## orthorhombic La4Ni3Zn (space group Pmm2, orthorhombic)
r2SCAN results
volume: 24.0 Å³/atom

## monoclinic AsNb4P3 (space group C2, monoclinic), biaxially strained by -1.5% in the (001) plane
HSE12s results
volume: 15.6 Å³/atom

## monoclinic AlGaSTe2 (space group Cc, monoclinic)
r2SCAN results
volume: 29.4 Å³/atom

## L21 GaNi2Ta
HSE06 results
volume: 13.0 Å³/atom
experiment: volume = 13.05 Å³/atom (diffraction)

## stannite Cu2HgSiTe4 (space group I-42m)
vdW-DF-cx results
volume: 27.8 Å³/atom

## tetragonal CGe4Sn (space group I-4m2, tetragonal), under 2 GPa
PBEsol results
volume: 20.0 Å³/atom

## hexagonal Br3Ce3O6Ta (space group P63/m, hexagonal)
r2SCAN+U results
volume: 16.8 Å³/atom

## cubic As3BiGa4 (space group P-43m, cubic)
SevenNet-0 (machine-learned potential) results
volume: 26.0 Å³/atom